KCuZnF6 (#74) was studied in r²SCAN, where its magnetic moment equals 0.00 μB per atom.

UAsTe (#129) was studied in PBEsol, where its magnetic moment equals 0.75 μB per atom. Experimentally, UAsTe (I4/mmm) has a saturation moment per atom of 0.43 μB (magnetization).

CsPtS2 (#63) was studied in r2SCAN+rVV10, where its magnetic moment equals 0.00 μB per atom.

Within HSE06, Zr2RuCo (#166) (remark: not the ground state) is found to have a magnetic moment of 0.00 μB per atom.